RhLaF₆ [Fm3̄m] by DFT (r2SCAN) (remark: has imaginary modes) => static permittivity 5.2
KVS₂O₈ [R3̄] by r²SCAN+U and HSE06 => static permittivity 7.2
Mg₂CdO₃ [P3m1] by DFT-PBEsol (remark: doubtful) => static permittivity 7.7
PbHfO3 [Pbam] by PBE0 => static permittivity 98.6 [experimental value: static permittivity 120 (powder, dielectric measurement at room temperature)]
La4S2TeSeH4 [C2/m], +2.4% biaxial strain in the (001) plane, other dimensions held by DFT-PBEsol => static permittivity 16.4
AlGaMgTe₂Se₂ [P1] by r²SCAN and r²SCAN+rVV10 => static permittivity 9.0
YZn3N3 [P63/mmc] by DFT (r2SCAN) => static permittivity 21.1
AlCuF₄ [P4̄3m], pressurized to 6 GPa by DFT-PBEsol (remark: doubtful) => static permittivity 17.8
BAsO₃ [P2₁/c] by r²SCAN and r²SCAN+rVV10 => static permittivity 5.9
NiWO4 [P2/c] by DFT-PBEsol => static permittivity 20.7 [experimental value: static permittivity 19.7 (298 K, eps33, at 5-500 kHz)]
bismuth selenide chloride (BiSeCl) [Pnma] by r²SCAN and r²SCAN+rVV10 => static permittivity 34.0
Sr2Nb2O7 [Cmc21] by r²SCANh => static permittivity 46.5 [experimental value: static permittivity 48 (at 10 kHz)]
Ba₂CoAs₂O₈ [P1̄] by r²SCAN+U and HSE06 => static permittivity 9.0
Zr₄O₅N₂ [I4cm] by DFT (r2SCAN) => static permittivity 26.9
BT2 (BaTi₂O₅) [C2] by DFT (r2SCAN) => static permittivity 34.0 [experimental value: static permittivity 42 (ceramic, at 10 GHz)]
Nd₂TeS₂ [P3̄m1] by r²SCAN and r²SCAN+rVV10 => static permittivity 15.2
K₂Co(CO₃)₂·4H₂O [P2₁/c] by r²SCAN+U+rVV10 and HSE06 => static permittivity 5.6
ordered Y₂NBr₁.₅Cl₁.₅ [Cm] by DFT (r2SCAN) => static permittivity 8.0
BTON (BaTaO₂N) [Pmc2₁] by r²SCANh => static permittivity 31.8 [experimental value: BaTaO2N (alloy, Pm-3m): static permittivity 220 (film, low-frequency dielectric measurement)]
CsBe2(BO3)F2 [R32] by r²SCANh => static permittivity 4.9
phenacite-type lithium orthomolybdate by hybrid DFT (HSE06) => static permittivity 5.3 [experimental value: static permittivity 5.5 (ceramic, at microwave frequency)]
Sc2GeO5 [C2/c] by DFT (r2SCAN) => static permittivity 17.7
PtCu₂Er₂Ba₃O₁₀ [C2/m] by r²SCAN and HSE06 => static permittivity 14.5
Li2SeO4·H2O [P21] by DFT (r2SCAN) => static permittivity 5.1
K₄H₂ClBr [P2/m] by r²SCAN+D3(BJ) => static permittivity 5.9
elpasolite ScNaCs₂F₆ [Fm3̄m] by DFT (r2SCAN) => static permittivity 7.0
Ruddlesden-Popper dibarium stannate [I4/mmm], under biaxial strain of -1.6% in the (001) plane by DFT (r2SCAN) => static permittivity 16.1
Mo₃Zn₂O₈ [P6₃mc] by r²SCAN+U => static permittivity 13.4
scandium orthotantalate (ScTaO₄) [C2/c] by DFT (r2SCAN) => static permittivity 26.6
AgRb₄CsO₂Te [P4/mmm] by DFT-PBEsol => static permittivity 8.5
Mg(BrO₃)₂·H₂O [P2₁/c] by r²SCAN0 => static permittivity 4.7
shirokshinite (K₀.₅Na₀.₅MgSi₂O₅F) by DFT (r2SCAN) => static permittivity 6.2